{"formula": "Ba2CdUO6", "sg": "Fm-3m", "xc": "r2SCAN meta-GGA", "computed Eg^dir [eV]": 2.03, "computed band gap with SOC [eV]": 1.70}
{"formula": "TiZnAs2O6", "sg": "Pm", "xc": "r2SCAN meta-GGA", "computed Eg^dir [eV]": 3.20}
{"formula": "Zr2CaTeO8", "sg": "Cmmm", "xc": "HSE06 hybrid DFT", "computed Eg^dir [eV]": 4.33, "computed band gap with SOC [eV]": 3.95, "computed lowest direct energy gap with spin–orbit effects [eV]": 4.33}
{"formula": "Sr4Ba2N3I3", "sg": "P-3m1", "xc": "HSE06 hybrid DFT", "computed Eg^dir [eV]": 1.94, "computed band gap with SOC [eV]": 1.94, "computed lowest direct energy gap with spin–orbit effects [eV]": 1.94}
{"formula": "Nb2LaRbO7", "sg": "P4/mmm", "xc": "HSE06 hybrid DFT", "computed Eg^dir [eV]": 3.34, "computed band gap with SOC [eV]": 3.08}
{"formula": "BeZnGe2N4", "sg": "I-4", "xc": "HSE06 hybrid DFT", "computed Eg^dir [eV]": 3.83, "computed band gap with SOC [eV]": 3.82}
{"formula": "RbH2PO4·H2O", "sg": "P2_1/c", "xc": "HSE06 hybrid DFT", "computed Eg^dir [eV]": 7.21, "computed band gap with SOC [eV]": 7.18}
{"formula": "Ag2SiTeO6", "sg": "R3", "xc": "HSE06 hybrid DFT", "computed Eg^dir [eV]": 2.49, "computed band gap with SOC [eV]": 2.43}
{"formula": "wurtz-kesterite ZnLi2GeSe4", "experiment": "band gap 2.5 eV (powder, diffuse reflectance), band gap 1.86 eV (monoclinic)", "xc": "HSE06 hybrid DFT", "computed Eg^dir [eV]": 2.95, "computed band gap with SOC [eV]": 2.74, "computed lowest direct energy gap with spin–orbit effects [eV]": 2.84}
{"formula": "SrLaGaS4", "sg": "P21/m", "xc": "HSE06 hybrid DFT", "computed Eg^dir [eV]": 2.71, "computed band gap with SOC [eV]": 2.41}
{"formula": "C12H26Cl2N2O4Pd", "sg": "P-1", "xc": "HSE06 hybrid DFT", "computed Eg^dir [eV]": 4.05, "computed band gap with SOC [eV]": 3.94}
{"formula": "Li2Co5O10", "sg": "C2/m", "xc": "r2SCAN meta-GGA", "computed Eg^dir [eV]": 0.31}
{"formula": "Be4HgTe4Se", "sg": "R3m", "xc": "HSE06 hybrid DFT", "computed Eg^dir [eV]": 1.97}
{"formula": "C17H11BrN2", "sg": "P-1", "xc": "HSE06 hybrid DFT", "computed Eg^dir [eV]": 2.43, "computed band gap with SOC [eV]": 2.34}
{"formula": "KFe2Br8", "sg": "C2/m", "xc": "HSE06 hybrid DFT", "computed Eg^dir [eV]": 1.42}
{"formula": "InGdBa2Se5", "sg": "Cmc2_1", "experiment": "band gap 2.24 eV (diffuse reflectance)", "xc": "r²SCAN+rVV10", "computed Eg^dir [eV]": 1.55}
{"formula": "Ta2AlO6", "sg": "P4_2/mnm", "xc": "HSE06 hybrid DFT", "computed Eg^dir [eV]": 1.54, "computed band gap with SOC [eV]": 1.44}
{"formula": "CuLaTe2", "sg": "P2/m", "xc": "HSE06 hybrid DFT", "computed Eg^dir [eV]": 1.37, "computed band gap with SOC [eV]": 0.72}
{"formula": "LiSbO3 (lithium metaantimonate)", "sg": "R-3", "xc": "HSE06 hybrid DFT", "computed Eg^dir [eV]": 5.10, "computed band gap with SOC [eV]": 4.90}
{"formula": "Na3WO4F", "sg": "Pnma", "xc": "r2SCAN meta-GGA", "computed Eg^dir [eV]": 5.24, "computed band gap with SOC [eV]": 5.24}
{"formula": "GdP5", "sg": "P21/m", "xc": "r2SCAN meta-GGA", "computed Eg^dir [eV]": 0.44}
{"formula": "ZnGeN2 (zinc germanium dinitride)", "sg": "Pca2_1", "experiment": "ZnGeN2 (Pna21): band gap 3.4 eV (photoluminescence), band gap 3.3 eV (approximate value)", "xc": "HSE06 hybrid DFT", "computed Eg^dir [eV]": 3.14, "computed band gap with SOC [eV]": 3.14}
{"formula": "Ce2NSBr2", "sg": "Pmc2_1", "xc": "r²SCAN+rVV10", "computed Eg^dir [eV]": 0.09}
{"formula": "AgTlS", "sg": "Pnma", "xc": "HSE06 hybrid DFT", "computed Eg^dir [eV]": 1.07, "computed band gap with SOC [eV]": 0.98, "computed lowest direct energy gap with spin–orbit effects [eV]": 0.98}